Rh3Zn2Ge in Cmmm / r2SCAN / optical reflectivity R at 450 nm: 51 % / optical reflectivity R at 550 nm: 50 % / optical reflectivity R at 633 nm: 49 % / optical reflectivity R at 650 nm: 49 %
KCo$_{2}$SbCl$_{8}$ in R$\bar{3}$, rhombohedral / r2SCAN+U+rVV10 shifted to the HSE06 gap / direct absorption onset at α = 1 μm⁻¹: 3.81 eV / calculated offset of the absorption onset above the band gap: 0.03 eV / direct absorption onset at α = 10 μm⁻¹: 3.81 eV / direct contribution to the absorption coefficient at 589 nm: 0.00 per μm / ideal solar conversion efficiency of a 0.5 micron thick PV cell without phonon-assisted absorption: 0.2 %
FeNiP$_{6}$(100) in C2/m, monoclinic, outermost layer P, subsurface 2 P / r2SCAN / surface formation energy: 1.35 J m-2
BaSe$_{2}$S in P$\bar{4}$2$_{1}$m, tetragonal / r2SCAN+rVV10 / dω/dP of the highest-frequency phonon: 2.1 cm-1/GPa / γ$_{i}$ of the highest-frequency mode: 0.22 / minimum mode Grüneisen parameter γ$_{min}$ (ω ≥ 50 cm-1): 0.1 / bulk modulus: 37 GPa
SbSeCl in R3m, rhombohedral / rev-vdW-DF2 / lowest Γ-point phonon frequency excluding acoustic modes (imaginary reported as negative): 98.91 cm-1 / directionally averaged lattice thermal conductivity κ$_{L}$ at 300 K: 1.891 W m⁻¹ K⁻¹ / phonon thermal conductivity perpendicular to the c-axis at 300 K: 2.486 W m⁻¹ K⁻¹ / phonon thermal conductivity along the c-axis at 300 K: 0.702 W m⁻¹ K⁻¹ / isotopically pure lattice thermal conductivity κ$_{pure}$ at 300 K, averaged over x, y and z: 1.900 W m⁻¹ K⁻¹
C$_{7}$H$_{11}$NO$_{3}$S in Cc, monoclinic / r2SCAN+rVV10 / band-gap shift per unit pressure: 98.9 meV/GPa / calculated change in band gap per unit volumetric strain: -1.52 eV / calculated rate of change of the minimum vertical gap with the natural logarithm of volume: -1.89 eV / B: 15.4 GPa
bilayer with GaGeTe on top of SnS / r2SCAN+rVV10 / E$_{bind}$: 16.3 meV/Å^2 / d$_{int}$: 3.58 Å
C$_{18}$H$_{12}$ in P2$_{1}$/c, monoclinic / r2SCAN+rVV10 / electron effective mass m*: 3.70 m_0
Sc$_{5}$Fe$_{2}$Cu in I4/mcm, tetragonal / r2SCAN+SOC / orbital magnetic moment of copper with spins along c: 0.001 μ_B / local orbital moment on Cu for spin quantisation along the a axis: 0.002 μ_B
glassy niobium tantalum hafnium oxide (Ta/(Nb+Ta+Hf) = 0.37, Hf/(Nb+Ta+Hf) = 0.09) / r2SCAN+rVV10 (remark: a learned potential made the glass) / harmonic c$_{V}$ at 100 K: 0.156 kJ/(kg K) / harmonic c$_{V}$ at 150 K: 0.233 kJ/(kg K) / harmonic c$_{V}$ at 200 K: 0.292 kJ/(kg K) / harmonic c$_{V}$ at 250 K: 0.336 kJ/(kg K) / harmonic c$_{V}$ at 300 K: 0.370 kJ/(kg K) / harmonic c$_{V}$ at 400 K: 0.414 kJ/(kg K)
MoOs$_{3}$ in P6$_{3}$/mmc, hexagonal / r2SCAN, from the Fermi surface / mean intraband plasma frequency: 6.42 eV
La$_{2}$MnGe$_{3}$ in Fmmm, orthorhombic / r2SCAN / average Bader volume per La atom: 23.6 Å3 / average Bader volume per Mn atom: 18.3 Å3 / average Bader volume per Ge atom: 25.1 Å3
In<sub>3</sub>Sc<sub>3</sub>Te<sub>8</sub>U in R-3m, no. 166 / r2SCAN+rVV10 / ΔE$_{f}$: -0.97 eV atom⁻¹
Ag$_{2}$In$_{2}$Mo$_{9}$S$_{11}$ in C2/c, monoclinic / HSE06 / net magnetic moment μ: 0.00 μB/atom
La$_{2}$SiTe in P6$_{3}$/mmc, hexagonal / r2SCAN+rVV10 / resistivity–mean free path product along the worst axis: 548 ×10⁻¹⁶ Ω m²
Eu$_{2}$SiS$_{4}$ (europium thiosilicate) in P2$_{1}$/m, monoclinic / r2SCAN / net magnetic moment μ: 2.00 μB/atom
Zr$_{5}$B$_{2}$Te in I4/mcm, tetragonal / r2SCAN / total m$_{s}$ (with SOC): 0.76 μB per formula unit
Ge$_{1-x}$Sn$_{x}$ (x = 0.0625)/Si$_{1-x}$Ge$_{x}$ (x = 0.625) heterojunction, pseudomorphic on Si$_{0.375}$Ge$_{0.625}$(001) / HSE06+SOC / conduction band offset E$_{c}$(second layer) − E$_{c}$(first layer): -0.0803 eV / valence band offset E$_{v}$(first layer) − E$_{v}$(second layer): 0.519 eV / calculated band gap of the first layer: 0.500 eV / calculated band gap of the second layer: 0.938 eV
C$_{18}$H$_{12}$CuN$_{6}$S$_{4}$ in P$\bar{1}$, triclinic / r2SCAN+rVV10 / V/N: 12.3 Å³ per atom; vs experiment: volume 12.68 Å³/atom (100 K, diffraction)
Ti$_{5}$C$_{4}$O in R$\bar{3}$m, rhombohedral / HISS / electronic DOS in a window of about ±0.4 eV centered on the Fermi energy: 0.275 states/eV per atom
PbZrO$_{4}$ in P2/c, monoclinic / DD-r2SCANH with spin-orbit coupling / calculated VBM–CBM gap: 3.81 eV
C6H4Ag2N4 in P21/c / r2SCAN+rVV10 / in-plane electron mass: 1.6 m_0 / electron DOS mass m$_{de}$: 2.6 m_0 / electron effective density of states (Nc) at 300 K: 1e+20 per cm³ / energy separation between the two lowest conduction bands: 0.19 eV / hole mass: 2.9 m_0 / intralayer hole effective mass: 2.1 m_0
crystalline Mo$_{3}$Pd/amorphous Al$_{2}$O$_{3}$ interface, with 7 interfacial O atoms per nm² / r2SCAN with HSE06 band edges (remark: a learned potential made the glass; doubtful) / E$_{F}$ − E$_{v}$ at the interface: 3.362 eV
Ca$_{3}$IrN$_{3}$ in Cmcm, orthorhombic / r2SCAN / NN Ir–N separation: 1.91 Å / NN Ca–N separation: 2.35 Å